First-principles data

* tetragonal La2SnO [#129]: r2SCAN+rVV10 states at Fermi level with spin-orbit coupling 0.27 per eV per atom
* orthorhombic YPdGe [#44], neutral palladium monovacancy, site 4d at 0 0.23 0.72, Pd-rich: DFT-r2SCAN formation energy 1.97 eV
* tetragonal SiS2 [I-42d], -0.8% biaxial strain in the (110) plane: PET-OMAD-S+D3(BJ) (machine-learned potential) volume 20.0 Å³ per atom; vs measured: unstrained SiS2 (I-42d): volume = 21.34 Å³/atom (diffraction)
* tetragonal Zr8Pd3Cu [#123]: DFT-r2SCAN colour CIELAB (L*) 83, colour CIELAB (a*) 1, colour CIELAB (b*) 2, colour CIELAB (C*) 2
* monoclinic lanthanum diselenide [#14]: HSE06 with spin–orbit coupling undoped Seebeck coefficient with scattering by density of states (600 K) -391 μV/K, undoped Seebeck coefficient with scattering by density of states (900 K) -241 μV/K
* rhombohedral Y6IrO12 [#148]: DFT-r2SCAN largest atomic moment 1.22 μB, magnetisation 0.00 T, lead of parallel spins over the best other order -2 meV per magnetic atom
* monoclinic cesium hexachlorotungstate(V) [#15]: r2SCAN+U+rVV10 mean spins with what they induce (W) 1 μB
* rhombohedral Y8PtSe4S3 [#166]: DFT-r2SCAN nearest neighbours (Y–Pt) 2.75 Å, nearest neighbours (Y–S) 2.78 Å, nearest neighbours (Y–Se) 2.91 Å
* tetragonal CrZn4 [#87]: DFT-r2SCAN colour CIELAB (L*) 83, colour CIELAB (a*) -2, colour CIELAB (b*) 2, colour CIELAB (C*) 2
* triclinic C14H12F12I2N2 [#2]: r2SCAN+rVV10 volume 11.4 Å³ per atom; vs measured: volume = 12.08 Å³/atom (90 K, diffraction)
* monoclinic La8Zn2Ga [#12]: DFT-r2SCAN states at the Fermi level 0.96 per eV per atom
* SmCoC2 [Amm2]: DFT-r2SCAN states at the Fermi level 0.33 per eV per atom
* orthorhombic RuMo7S16 [#38]: DFT-HSE06 calculated band gap 0.84 eV
* trigonal Ba3U2SnS9 [#164]: r2SCAN+rVV10 field gradient Vzz (Sn) -1.51 ×10²¹ V/m², field gradient's asymmetry (Sn) 0.00
* BaPbSn [P21/m]: r2SCAN+rVV10 calculated band gap 0.00 eV
* orthorhombic La3P2Se [#71], on the lattice of La3P2S: DFT-HSE06 calculated band gap 0.00 eV
* Y4Pd3Ga [Pmm2]: DFT-r2SCAN width of hyperbolic range 0.00 eV, mean interband ε2 from 800 to 2500 nm 39
* Zr5SiSb3 [P63/mcm], dilute Mo solute: DFT-r2SCAN (remark: it replaces Si) heat of solution at saturation 0.96 eV, change of volume 5.0 Å³ per solute atom
* tetragonal CaAu6Ga [#123]: DFT-r2SCAN mean Bader basin volume (Ca) 13.8 Å³, mean Bader basin volume (Au) 22.6 Å³, mean Bader basin volume (Ga) 12.5 Å³
* Sr4S3 [P-3m1]: DFT-r2SCAN formation energy -2.04 eV per atom
* orthorhombic VCo2B4 [#71], (0 0 1) facet, no spin: DFT-r2SCAN surface energy 2.80 J/m²
* vanadium dioxide(B) [#12]: r2SCAN+U reflectance (450 nm) 18 %, reflectance (550 nm) 18 %, reflectance (633 nm) 20 %, reflectance (650 nm) 20 %
* Rb2Ag2NpTe4 [C2/m]: r2SCAN+rVV10 shifted to the HSE06 gap refractive index at long wavelengths 2.82, electronic permittivity 7.93, refractive index at 589 nm 2.58, birefringence at long wavelengths 0.452, birefringence at 589 nm 0.301, onset of direct absorption at 1 per μm 1.09 eV
* tetragonal Rb3Mg2Cl7 [#139]: r2SCAN+rVV10 shifted to the HSE06 gap refractive index at long wavelengths 1.65, electronic permittivity 2.72, refractive index at 589 nm 1.67, birefringence at long wavelengths 0.001, birefringence at 589 nm 0.001, Abbe number 52